HSE06 gives Zn5S2SeTe2 (Cm) a calculated largest energy gap near the Fermi level of 1.947 eV and a calculated occupied-unoccupied gap of 1.947 eV. HSE06 predicts that C10H22Cl4N2Pd (P2_1/c) has a calculated band-gap energy of 3.58 eV. r2SCAN gives NbZr5 (P-62m) an interband contribution to ε2 at 3 eV of 17 and an interband contribution to ε2 at 5 eV of 9.2. r²SCAN+U+rVV10 predicts that MnNi7O16 (P-3m1) has a G-modulus of 53 GPa and a modulus of elasticity in tension of 131 GPa. AMSET without the carriers' screening of phonons (r²SCAN's bands fitted to HSE06's, with spin-orbit coupling) gives In3LaS6 (P2_1/m) a μe (AMSET, 900 K) of 14 cm² V⁻¹ s⁻¹, an AMSET-calculated power factor (PF) at 900 K, maximised over electron concentration of 3.0 μW/(cm K²), an n-type Seebeck coefficient S (10¹⁹ cm⁻³, 900 K, AMSET) of -307 μV K⁻¹, a maximum n-type thermoelectric figure of merit at 900 K for an assumed κL of 0.24, a μe (AMSET, 900 K, second-best axis) of 16 cm² V⁻¹ s⁻¹ and a Fröhlich scattering rate for electrons in the pristine material at 900 K of 293.6 per ps. rev-vdW-DF2 gives C26H10F4S4 (P2_1/c) (at a pressure of 1 GPa) (remark: doubtful) a reciprocal of the direction-averaged inverse hole effective mass of 4.556 m0. r²SCAN + spin-orbit coupling predicts that n-type carriers in gamma-palladium(II) chloride (P2_1/c) (remark: The undoped crystal's own electrons and holes change the coefficient by 10 μV/K or more up to 10¹⁹ per cm³ at 900 K, and the second set's often at heavier doping and lower temperature too. Those values hang on the gap, and on giving electrons and holes the same relaxation time. r2SCAN usually makes a gap too narrow. HSE06 gives these bands a gap of 2.08 eV) has a Seebeck coefficient (1e+18 cm⁻³ doping, 300 K) of -516 μV K⁻¹, a Seebeck coefficient (1e+19 cm⁻³ doping, 300 K) of -320 μV K⁻¹, a Seebeck coefficient (1e+20 cm⁻³ doping, 300 K) of -143 μV K⁻¹ and a Seebeck coefficient (1e+21 cm⁻³ doping, 300 K) of -45 μV K⁻¹. HSE12s gives AlAu5 (P-62m) a calculated band-gap energy of 0.00 eV. PBEsol predicts that Al5Ti4Ru (P4/mmm) (remark: without LO-TO splitting) has a highest-frequency Γ mode without LO–TO splitting of 341 cm-1. r²SCAN+SOC predicts that the (110) face of MoP (molybdenum phosphide) (I4_1md) (thickness t = 6.8 Å) has a calculated band-gap energy of 0.00 eV. When bulk MoP (P-6m2) is measured, the band gap is 0 eV (a metal, no gap). PBEsol+DMFT at 600 K gives VTiN2 (P6_3/mmc) a magnetic-ion share of the DMFT DOS at the gap edge where that share is smaller (0 if gapless or if a wide band sets the gap) of 0.00 %. r²SCAN+U and HSE06 gives Fe2CaSi4O12 (C2) a high-frequency dielectric constant of 3.21, an ionic dielectric constant of 5.58, a refraction index of 1.79, an optical birefringence of 0.037, a sub-bandgap reflectance of 0.080 and an electronic dipole polarizability of 21.8 Å³ per formula unit. r²SCAN with HSE06 band edges gives the V(Sn) defect in Sn9TiO20 (C2/m) (4i site at (0.4, 0, 0.9)) a (+1/0) CTL above the VBM of 1.36 eV, a (+1/0) CTL below the CBM of 1.91 eV, a (0/−1) CTL above the VBM of 1.43 eV, a (0/−1) CTL below the CBM of 1.84 eV, a (−3/−4) CTL above the VBM of 2.28 eV and a (−3/−4) CTL below the CBM of 0.99 eV. r²SCAN+rVV10 predicts that La3As2 (R-3m) has a dNN(La–As) of 3.00 angstrom. r²SCAN+rVV10 predicts that the (101) surface of MgHg4Te5 (I-4m2) has a surface energy σ of 0.34 J/m^2. r²SCAN+U predicts that SrNpP2O8 (Cmce) has a principal EFG component Vzz at the Sr site of -2.89 ×10²¹ V/m², an EFG asymmetry (Sr) of 0.27, a size of the Sr NMR quadrupolar coupling CQ of 21.3 MHz and a frequency of the uppermost Sr NQR line of 3.54 MHz. PET-MAD-S 1.6 (machine-learned potential) gives Ru3Pd4 (C2/m) a V/N of 14.3 A^3/atom. r2SCAN gives BiRh3Ca2 (R-3m) a principal EFG component Vzz at the Ca site of -0.72 ×10²¹ V/m², an EFG asymmetry (Ca) of 0.00, a size of the Ca NMR quadrupolar coupling CQ of 0.712 MHz, a frequency of the uppermost Ca NQR line of 0.152 MHz, a principal EFG component Vzz at the Rh site of -4.90 ×10²¹ V/m² and an EFG asymmetry (Rh) of 0.22. r²SCAN with HSE06 band edges predicts that W on Sr's site in Sr3WN4 (Pmn21) (site 4b at 0.24 0.33 0.5, in the growth that favours it most) has a defect formation energy at the valence band maximum (q = +3) of 0.13 eV, a defect formation energy at the valence band maximum (q = +1) of 3.67 eV, a defect formation energy at the valence band maximum (q = 0) of 6.40 eV and a defect formation energy at the valence band maximum (q = -2) of 12.66 eV. r²SCAN + spin-orbit coupling gives positive charge carriers (holes) in ordered ZnSe0.5S0.5 (P3m1) a (PF/τ)_max (300 K, abs(S) ≥ 100 μV/K) of 4.1 ×10¹⁰ W/(m K² s). rVV10 gives PbO (lead(II) oxide) (I4/m) (shear strain of +3.6% between the [100] and [001] directions) a minimum optical phonon frequency ω_min at the Γ point (imaginary modes negative) of 26.52 cm-1. HSEsol predicts that the (110) surface of Fe6PtPdNi2 (P4mm) (5.6 Å film) has a calculated band-gap energy of 0.00 eV. r2SCAN predicts that BaSrO2 (R-3m) has a principal EFG component Vzz at the Ba site of -7.03 ×10²¹ V/m², an EFG asymmetry (Ba) of 0.00, a size of the Ba NMR quadrupolar coupling CQ of 40.1 MHz, a frequency of the uppermost Ba NQR line of 20.1 MHz, a principal EFG component Vzz at the Sr site of 2.73 ×10²¹ V/m² and an EFG asymmetry (Sr) of 0.00. r2SCAN predicts that PtSc2(101) surface (Pnma) has a work function φ of 3.50 eV.